Simulation summary

Mn8Sn2B3 in Pmmn, orthorhombic
functional: DFT (r2SCAN)
bulk modulus: 109 GPa

altaite (lead monotelluride)
functional: DFT (PBEsol)
bulk modulus: 45 GPa
experimental value: bulk modulus 39.8 GPa

HfSnTe4 in Cmc21, orthorhombic
functional: r2SCAN+rVV10
bulk modulus: 26 GPa

CsSmGeSe4 in P212121, orthorhombic
functional: r2SCAN+rVV10
bulk modulus: 23 GPa

Cs2AgCoCl6 in P-3m1, trigonal, cell parameters taken from Rb2AgCoCl6
functional: DFT (PBEsol)
bulk modulus: 14 GPa

UIr2Si2 in I4/mmm, tetragonal
functional: DFT (r2SCAN)
bulk modulus: 187 GPa

Sr2IrAgAl4 in Amm2, orthorhombic
functional: DFT (r2SCAN)
bulk modulus: 55 GPa

Li3CuO3 in P42/mnm, tetragonal
functional: DFT (r2SCAN)
bulk modulus: 86 GPa

MgGe4V2O12 in P1, triclinic
functional: r2SCAN+U
bulk modulus: 109 GPa

Y2Zn2Te in P-6m2, hexagonal
functional: DFT (r2SCAN)
bulk modulus: 68 GPa

Ta5Ru3 in Im-3m
functional: DFT (r2SCAN)
bulk modulus: 256 GPa

AlSiSe3 in R-3, rhombohedral
functional: DFT (r2SCAN)
bulk modulus: 28 GPa